Te (tellurium) in P6$_{3}$mc by r2SCAN+rVV10 => density-of-states mass of conduction electrons 0.16 m0, N$_{c}$ at 300 K 1.6e+18 per cm³, energy separation between the two lowest conduction bands 0.33 eV, effective mass (holes) 0.32 m0, density of states effective mass of holes 0.42 m0, effective valence band density of states (300 K) 6.8e+18 per cm³ [experiment: Te (P3121): hole mass 0.19 m_e (density-of-states)]
zirconium telluride Zr$_{3}$Te$_{2}$ in I4/mmm by the RPA on formation and cohesion (on r2SCAN's orbitals) (remark: from hcp Zr) => ΔE$_{f}$^RPA -0.82 eV atom⁻¹
Ca5(O2)(PO4)3 in P63/m by DFT-r2SCAN => zz component of the P electric-field-gradient tensor in its principal axis system 0.49 ×10²¹ V/m², η$_{Q}$(P) 0.35
α-EuB$_{3}$O$_{6}$ by DFT-r2SCAN => atomic volume 10.0 Å³ per atom [experiment: volume 9.87 Å³/atom (293 K, diffraction)]
sodium vanadium fluoride NaVF$_{4}$ in P2$_{1}$/c by DFT-HSE06 => high-frequency relative permittivity 2.14, refractive index n 1.46, Δn 0.027, below-gap reflectance 0.035, electronic polarisability 5.06 Å³ per formula unit
Föppl-structure lithium peroxide, oxygen-site chlorine, in equilibrium with the phases into which the crystal would decompose by r2SCAN with HSE06 band edges => energy of formation for net charge +1 with the electron chemical potential at the VBM 1.70 eV, energy of formation for net charge 0 with the electron chemical potential at the VBM 2.57 eV, energy of formation for net charge -1 with the electron chemical potential at the VBM 4.82 eV
Cd4HgS5 in R3m, at 8 GPa by DFT-HSE06 => calculated smallest direct gap 1.725 eV
silver zinc fluoride Ag$_{2}$ZnF$_{8}$ in P4/mcc by DFT-r2SCAN => net magnetization 0.00 Bohr magnetons per atom